1. BaCa2La (space group P4/mmm): PET-OMAD-S (machine-learned potential) frequency of the lowest Γ-point optical mode (negative values denote imaginary frequencies) 62.22 cm-1
2. rutile-type ZrO2: HSE06 hybrid DFT computed minimum direct band gap 5.24 eV; vs measured: ZrO2 (monoclinic, P21/c): smallest direct gap 5.3 eV (electron energy loss spectroscopy)
3. MgPt3O6 (space group Cmmm), free holes: HSE06 + SOC maximum power factor per unit relaxation time (PF/τ) at 300 K 42 ×10¹⁰ W/(m K² s), maximum power factor per unit relaxation time (PF/τ) at 600 K 59 ×10¹⁰ W/(m K² s), maximum power factor per unit relaxation time (PF/τ) at 900 K 70 ×10¹⁰ W/(m K² s)
4. KNaGdScS4 (space group P2/m): HSE06 hybrid DFT computed minimum direct band gap 2.79 eV
5. TiP-type HfAs (space group P63/mmc), holes: r²SCAN + SOC (remark: The undoped crystal's own electrons and holes change the coefficient by 10 μV/K or more up to 10²¹ per cm³ at 300 K, up to 10²¹ at 600 K and up to 10²¹ at 900 K, and the second set's often at heavier doping and lower temperature too. Those values, of which some even have their sign reversed, hang on the overlap, and on giving electrons and holes the same relaxation time. r2SCAN can close a real gap. HSE06 gives these bands no gap) thermopower at 900 K for a doping level of 1e+18 cm⁻³ -26 uV/K, thermopower at 900 K for a doping level of 1e+19 cm⁻³ -26 uV/K, thermopower at 900 K for a doping level of 1e+20 cm⁻³ -24 uV/K
6. Ba3Ta2VO9 (space group P-3m1), calculated at 600 K: r²SCAN+U frequency at 50% cumulative lattice thermal conductivity 65 cm-1, frequency at 90% cumulative lattice thermal conductivity 308 cm-1
7. Nb2VW2Mo4 (space group C2/m): r2SCAN meta-GGA ρλ product along the least favorable axis 8.88 ×10⁻¹⁶ Ω m²
8. tetragonal SrO2(001)/trigonal Hf2N2S(01-11) heterostructure: r²SCAN+rVV10 with HSE06 band edges valence band discontinuity ΔEv (positive if higher in SrO2) -2.54 eV, conduction band discontinuity ΔEc (positive if higher in SrO2) 0.41 eV
9. La6RuIr (space group R-3): r2SCAN meta-GGA interband imaginary permittivity ε″ at 0.5 eV 68, interband imaginary permittivity ε″ at 0.75 eV 37, interband imaginary permittivity ε″ at 1 eV 38, interband imaginary permittivity ε″ at 1.25 eV 33, interband imaginary permittivity ε″ at 1.5 eV 24, interband imaginary permittivity ε″ at 2 eV 17
10. K2ZrPoO6 (space group Fm-3m): DFT (PBEsol) volume per atom 13.9 Å³/atom
11. BaGa(BO3)F2 (space group P63/m), N on O's site: r²SCAN with HSE06 band edges (remark: further charges may be stable) trap level Et − Ev (3+/2+) 0.19 eV, trap depth Ec − Et (3+/2+) 7.02 eV, trap level Et − Ev (2+/0) 1.21 eV, trap depth Ec − Et (2+/0) 6.00 eV, acceptor ionization energy (0/-) 3.19 eV, trap depth Ec − Et (0/-) 4.02 eV
12. Sr2NiCu (space group R3m): r²SCAN+rVV10 out-of-plane distance between a layer's outermost nuclei 3.84 Å, relaxation strain of the exfoliated layer 0.9 %, interlayer d-spacing of the bulk 7.80 Å, closest atomic contact between neighboring layers 4.54 Å
13. cubic diamond (C), Al–Al defect pair (Al_C–Al_C): HSE06 hybrid DFT total magnetisation (charge state +1) 1 μ_B, total magnetisation (charge state 0) 0 μ_B, total magnetisation (charge state -1) 1 μ_B, total magnetisation (charge state -2) 0 μ_B
14. Y6Ge3SeS2 (space group C2/m): r2SCAN meta-GGA bare intraband plasma frequency ħω_p 2.22 eV, lowest bare plasma energy over all polarisations 1.98 eV, lowest plasmon energy 15.91 eV, solar absorptance αs (opaque) 61 %, visible light transmittance of a 10 nm film 44 %, hyperbolic spectral bandwidth Δ(ħω) 0.00 eV
15. Mg3CdSe4 (space group P-43m): r2SCAN meta-GGA average static dielectric constant 7.3, average polar optical phonon energy ħω_po 35 meV, ⟨ħω_ph⟩ 22 meV
16. BaPt(AsO4)2 (space group P-3): r2SCAN meta-GGA effective mass of electrons 3.50 m₀